Computed values

PBEsol predicts that Ti<sub>2</sub>Fe (I4/mcm) has a compression modulus of 157 GPa. PBEsol gives ordered Zr<sub>0.25</sub>Hf<sub>0.75</sub>N (Pm-3m) a compression modulus of 282 GPa. PBEsol gives Pd<sub>2</sub>ZrSi<sub>2</sub> (I4/mmm) a compression modulus of 177 GPa. PBE gives antifluorite beryllium carbide a compression modulus of 201 GPa. r²SCAN+rVV10 gives Rb2SnTe5 (I4/mcm) a compression modulus of 20 GPa. r2SCAN gives GeF<sub>3</sub> (P-1) a compression modulus of 24 GPa. PET-OMat-S (machine-learned potential) gives half-Heusler TiNiSi a compression modulus of 139 GPa. r2SCAN predicts that LaAu<sub>4</sub>Sb<sub>2</sub> (R-3m) has a compression modulus of 75 GPa. PET-OMAD-S (machine-learned potential) gives Co<sub>3</sub>NiSi<sub>8</sub> (Pm-3m) a compression modulus of 183 GPa. In experiments on LiAg3Rh2O6 (C2/m), the bulk modulus is 106 GPa (293 K, synchrotron powder XRD in a diamond anvil cell). MACE-MPA-0 (machine-learned potential) predicts that LiAg<sub>3</sub>Rh<sub>2</sub>O<sub>6</sub> (C2/m) has a compression modulus of 92 GPa. PET-OMat-S (machine-learned potential) predicts that HfWN2 (P-3m1) has a compression modulus of 309 GPa. PBEsol predicts that zircon-type hafnium silicate (under 12 GPa pressure) has a compression modulus of 286 GPa. PBEsol predicts that BeHgZnTe3 (P3m1) has a compression modulus of 49 GPa. LDA gives BaScGeH (P-6m2) a compression modulus of 55 GPa. r2SCAN predicts that FeB-type YNi has a compression modulus of 82 GPa. When TiO2 (rutile, P42/mnm) is measured, the bulk modulus is 216 GPa (298 K). PBEsol predicts that titanium dioxide (Pnma) has a compression modulus of 65 GPa. r2SCAN gives EuIr<sub>2</sub>P (R-3m) a compression modulus of 164 GPa. Measurements on NaH (Fm-3m) find a bulk modulus of 19.4 GPa (powder, high-pressure X-ray diffraction). PBEsol predicts that NaH (Fm-3m) has a compression modulus of 24 GPa. r²SCAN+rVV10 gives RbMn<sub>3</sub>CrO<sub>8</sub> (P-3m1) a compression modulus of 59 GPa. r2SCAN gives BaAl<sub>2</sub>O(BO<sub>3</sub>)<sub>2</sub> (R32) a compression modulus of 96 GPa. As measured, unstrained MgO (halite, Fm-3m) has a bulk modulus of 162 GPa. PBEsol predicts that MgO (Fm-3m) (-0.5% biaxial strain in the (001) plane) has a compression modulus of 162 GPa. GFN1-xTB (tight binding) gives B<sub>4</sub>PN<sub>3</sub> (P-43m) a compression modulus of 293 GPa. r²SCAN+rVV10 predicts that BaHgSi (P6<sub>3</sub>/mmc) has a compression modulus of 49 GPa. PBEsol predicts that CuPt-ordered Ga<sub>0.5</sub>Al<sub>0.5</sub>As (R3m) has a compression modulus of 71 GPa.